Formula; Symmetry; Case; Theory; Result; measured
Hf₂CO; P3̄m1; -; GGA-PBEsol; "elastic constant C13 118.0 GPa; elastic constant C33 400.5 GPa; elastic constant C44 94.70 GPa; Drude plasma energy (in the basal plane) 2.933 eV; Drude plasma energy (along c) 4.287 eV; resistivity times mean free path, ρλ (mean over directions) 19.77 10⁻¹⁶ Ω m²"; -
chalcopyrite LiGaTe2; I-42d; at 0.5 GPa; GGA-PBEsol; "elastic constant C13 28.13 GPa; elastic constant C33 43.62 GPa; elastic constant C44 18.33 GPa; Poisson's ratio (Hill average) 0.328; longitudinal speed of sound in a polycrystal 3.173 km/s; transverse speed of sound in a polycrystal 1.605 km/s"; -
TiHfCAs; P4/mmm; -; r²SCAN; "elastic constant C13 55.01 GPa; elastic constant C33 442.4 GPa; elastic constant C44 81.12 GPa; Poisson's ratio (Hill average) 0.227; longitudinal speed of sound in a polycrystal 6.011 km/s; transverse speed of sound in a polycrystal 3.572 km/s"; -
ZrTaGe₂; P4/mmm; -; GGA-PBEsol; "elastic constant C13 37.88 GPa; elastic constant C33 355.2 GPa; elastic constant C44 28.95 GPa; Drude plasma energy (mean over directions) 4.333 eV; Drude plasma energy (in the basal plane) 4.236 eV; Drude plasma energy (along c) 4.521 eV"; -
AlBNP; P3m1; -; GGA-PBEsol; "elastic constant C13 59.50 GPa; elastic constant C33 393.4 GPa; elastic constant C44 78.55 GPa; Poisson's ratio (Hill average) 0.225; longitudinal speed of sound in a polycrystal 10.39 km/s; transverse speed of sound in a polycrystal 6.189 km/s"; -
LuNbO₄; I4₁/amd; -; GGA-PBEsol; "elastic constant C13 90.44 GPa; elastic constant C33 268.8 GPa; elastic constant C44 20.22 GPa; Poisson's ratio (Hill average) 0.377; longitudinal speed of sound in a polycrystal 5.426 km/s; transverse speed of sound in a polycrystal 2.408 km/s"; -
ordered Ta₀.₅Nb₀.₅C; P4/mmm; -; GGA-PBEsol; "elastic constant C13 105.7 GPa; elastic constant C33 804.1 GPa; elastic constant C44 192.4 GPa; Drude plasma energy (mean over directions) 7.780 eV; Drude plasma energy (in the basal plane) 7.739 eV; Drude plasma energy (along c) 7.861 eV"; -
TiSiCN; P4/mmm; -; GGA-PBEsol; "elastic constant C13 143.9 GPa; elastic constant C33 432.5 GPa; elastic constant C44 115.1 GPa; Poisson's ratio (Hill average) 0.233; longitudinal speed of sound in a polycrystal 9.627 km/s; transverse speed of sound in a polycrystal 5.678 km/s"; -
Ta₂Ag; P3̄m1; -; GGA-PBEsol; "elastic constant C13 96.58 GPa; elastic constant C33 439.5 GPa; elastic constant C44 31.24 GPa; Drude plasma energy (mean over directions) 6.162 eV; Drude plasma energy (in the basal plane) 4.418 eV; Drude plasma energy (along c) 8.652 eV"; -
ordered Ga₀.₇₅Al₀.₂₅P; R3m; -; GGA-PBEsol; "elastic constant C13 41.90 GPa; elastic constant C33 173.4 GPa; elastic constant C44 45.35 GPa; Poisson's ratio (Hill average) 0.250; Vickers hardness (empirical estimate) 7.746 GPa; longitudinal speed of sound in a polycrystal 6.449 km/s"; -
Al₂ScInN₄; R3̄m; -; GGA-PBEsol; "elastic constant C13 93.99 GPa; elastic constant C33 491.9 GPa; elastic constant C44 133.3 GPa; Poisson's ratio (Hill average) 0.229; longitudinal speed of sound in a polycrystal 8.709 km/s; transverse speed of sound in a polycrystal 5.163 km/s"; -
MoRuNiAl; P4mm; -; GGA-PBEsol; "elastic constant C13 191.7 GPa; elastic constant C33 291.0 GPa; elastic constant C44 149.2 GPa; Drude plasma energy (mean over directions) 4.848 eV; Drude plasma energy (in the basal plane) 5.363 eV; Drude plasma energy (along c) 3.602 eV"; -
Al₃P₂As; I4̄m2; -; GGA-PBEsol; "elastic constant C13 62.17 GPa; elastic constant C33 120.0 GPa; elastic constant C44 56.60 GPa; Poisson's ratio (Hill average) 0.274; Vickers hardness (empirical estimate) 6.587 GPa; longitudinal speed of sound in a polycrystal 7.026 km/s"; -
RhCoNiAl₃; P4mm; -; GGA-PBEsol; "elastic constant C13 153.8 GPa; elastic constant C33 257.6 GPa; elastic constant C44 131.1 GPa; largest spin moment on one atom 0.425 μB; Drude plasma energy (mean over directions) 4.605 eV; Drude plasma energy (in the basal plane) 4.852 eV"; -
Os; P63/mmc; at 6 GPa; GGA-PBE; "elastic constant C13 245.7 GPa; elastic constant C33 876.1 GPa; elastic constant C44 264.6 GPa; Poisson's ratio (Hill average) 0.242; longitudinal speed of sound in a polycrystal 5.970 km/s; transverse speed of sound in a polycrystal 3.483 km/s"; "Os (P63/mmc) at ambient pressure: C13 217.8 GPa (single crystal, 300 K), C33 819.9 GPa (single crystal, 300 K), C44 270 GPa (single crystal), longitudinal speed of sound 5750 m/s (polycrystal, 293 K); Os (hcp, P63/mmc) at ambient pressure: Poisson's ratio 0.25 (298 K, annealed), transverse speed of sound 3340 m/s"
PtCuAl; P3m1; -; r²SCAN; "elastic constant C13 121.9 GPa; elastic constant C33 305.3 GPa; elastic constant C44 58.36 GPa; Drude plasma energy (mean over directions) 7.115 eV; Drude plasma energy (in the basal plane) 6.728 eV; Drude plasma energy (along c) 7.832 eV"; -
BAl₂P₂As; I4̄m2; -; LDA; "elastic constant C13 70.36 GPa; elastic constant C33 190.8 GPa; elastic constant C44 63.96 GPa; Poisson's ratio (Hill average) 0.265; Vickers hardness (empirical estimate) 8.492 GPa; longitudinal speed of sound in a polycrystal 7.433 km/s"; -
TaCuNiAl; P4mm; -; GGA-PBEsol; "elastic constant C13 153.9 GPa; elastic constant C33 235.6 GPa; elastic constant C44 127.2 GPa; Drude plasma energy (mean over directions) 6.111 eV; Drude plasma energy (in the basal plane) 6.636 eV; resistivity times mean free path, ρλ (mean over directions) 7.223 10⁻¹⁶ Ω m²"; -
ZrVC₂; P4/mmm; -; GGA-PBEsol; "elastic constant C13 108.4 GPa; elastic constant C33 578.5 GPa; elastic constant C44 162.7 GPa; Drude plasma energy (mean over directions) 4.594 eV; Drude plasma energy (in the basal plane) 4.137 eV; Drude plasma energy (along c) 5.392 eV"; -